LDA gives Ce2AsCl2I in P4mm (+3% uniaxial strain along [001]) a net magnetic moment μ of 0.30 μB/atom.
HSE06 predicts that Pb2SbI in R-3m, #166 has a calculated bandgap of 0.16 eV.
r2SCAN predicts that Sn3NiBa in I4mm, #107 has a B_0 of 62 GPa.
r2SCAN gives TaCrPt6 in P4/mmm an imaginary part of the dielectric constant due to interband transitions at 0.5 eV of 54, an imaginary part of the dielectric constant due to interband transitions at 0.75 eV of 40, an imaginary part of the dielectric constant due to interband transitions at 1 eV of 30, an imaginary part of the dielectric constant due to interband transitions at 1.25 eV of 44, an imaginary part of the dielectric constant due to interband transitions at 1.5 eV of 45 and an imaginary part of the dielectric constant due to interband transitions at 2 eV of 31.
r2SCAN with HSE06 band edges gives N on the Si site in YSi3N5 in P212121, #19 (Wyckoff position 4a at (0.03, 0.66, 0.84), chemical potentials most favourable to the defect) (remark: further charges may be stable) a ΔE_f(q = +1) with the Fermi energy at the VBM of 4.85 eV, a ΔE_f(q = 0) with the Fermi energy at the VBM of 7.11 eV and a ΔE_f(q = -1) with the Fermi energy at the VBM of 10.19 eV.
r2SCAN with spin–orbit coupling predicts that V3Sb2 in C2/m, #12 has a spin magnetization of 0.24 T.
PET-OMat-S (machine-learned potential) predicts that CoRuTiP2 in I-4m2, #119 has a volume per atom of 13.3 A^3/atom.
HSE06 predicts that ordered Ni2Ge0.5Si0.5(100) in Pmn21, #31 (t_film = 5.6 Å) has a calculated bandgap of 0.00 eV.
r2SCAN with HSE06 band edges predicts that F on O's site in Cs2C2O4 in P21/c (site 4e at 0.5 0.15 0.77) (remark: further charges may be stable) has a charge-state transition level (+/0) referenced to the VBM of 2.63 eV, a charge-state transition level (+/0) under the CBM of 3.28 eV, a charge-state transition level (0/-) referenced to the VBM of 3.70 eV and a charge-state transition level (0/-) under the CBM of 2.22 eV.
HSE06 with spin–orbit coupling gives electrons in InGaTeO6 in P-31c a peak thermoelectric power factor per relaxation time at 300 K of 2.1 ×10¹⁰ W/(m K² s), a peak thermoelectric power factor per relaxation time at 600 K of 5.9 ×10¹⁰ W/(m K² s) and a peak thermoelectric power factor per relaxation time at 900 K of 10 ×10¹⁰ W/(m K² s).
r2SCAN with spin–orbit coupling predicts that C12H20N2O5 in P-1, #2 has a SOC-induced valence-band spin splitting of 0.00 meV, a VB spin-splitting coefficient α of 0.00 eV Å, a spin splitting Δ_CB of 0.00 meV and a spin-splitting parameter α of the conduction band of 0.00 eV Å.
r2SCAN with spin–orbit coupling predicts that electron transport in SnZnCu2Te2Se2 in C2, #5 (remark: The undoped crystal's own electrons and holes change the coefficient by 10 μV/K or more up to 10¹⁹ per cm³ at 300 K, up to 10¹⁹ at 600 K and up to 10²⁰ at 900 K, and the second set's often at heavier doping and lower temperature too. Those values hang on the gap, and on giving electrons and holes the same relaxation time. r2SCAN usually makes a gap too narrow. HSE06 gives these bands a gap of 0.50 eV) has a Seebeck coefficient S at T = 900 K and doping concentration 1e+18 cm⁻³ of -52 μV K⁻¹, a Seebeck coefficient S at T = 900 K and doping concentration 1e+19 cm⁻³ of -66 μV K⁻¹, a Seebeck coefficient S at T = 900 K and doping concentration 1e+20 cm⁻³ of -126 μV K⁻¹ and a Seebeck coefficient S at T = 900 K and doping concentration 1e+21 cm⁻³ of -66 μV K⁻¹.
r2SCAN+rVV10 gives In2Ge2Te5 in P1, #1 a ρ_calc of 5.84 g/cm³, an E_hull (compound itself excluded from the hull) of 34 meV per atom and a crystal binding energy relative to isolated atoms of 3.12 eV atom⁻¹.
r2SCAN with spin–orbit coupling predicts that RbZnH2Se2O6Cl in P2/c, #13 has a SOC-induced valence-band spin splitting of 0.00 meV, a VB spin-splitting coefficient α of 0.00 eV Å, a spin splitting Δ_CB of 0.00 meV and a spin-splitting parameter α of the conduction band of 0.00 eV Å.
MGGAC predicts that Ga3P2Sb in Cm, #8 has a calculated direct band gap of 0.945 eV. Experimentally, Ga3P2Sb (alloy, F-43m) has a band gap of 1.65 eV (film).
PBE0 gives a defect pair of Ge on the Al site and a N monovacancy in 2H-AlN a charge-state transition level (3+/2+) referenced to the VBM of 0.39 eV, a charge-state transition level (2+/+) referenced to the VBM of 3.38 eV, a charge-state transition level (+/0) referenced to the VBM of 3.79 eV and a charge-state transition level (0/2-) referenced to the VBM of 5.10 eV.